With r²SCAN, we obtain for Rb2HfF6 (P-3m1) a bulk modulus B of 28.0 GPa. With r²SCAN, we obtain for Zn3In2O6 (P21/m) a bulk modulus B of 136 GPa. With r²SCAN, we obtain for Ti6Rh7Al16 (Fm-3m) a bulk modulus B of 153 GPa. Calculations on Cs2HfF6 (P-3m1) with r²SCAN yield a bulk modulus B of 24.6 GPa. Calculations on 1T-MnSe2 with r²SCAN+rVV10 yield a bulk modulus B of 31.3 GPa. In the lab, MnSe2 (Pa-3) shows a bulk modulus of 56.1 GPa (powder, synchrotron X-ray diffraction in a diamond-anvil cell). Calculations on BaTm2ZnO5 (Pnma) with r²SCAN yield a bulk modulus B of 147 GPa. Calculations on TlCu2TaS4 (Ama2) with r²SCAN yield a bulk modulus B of 18.9 GPa.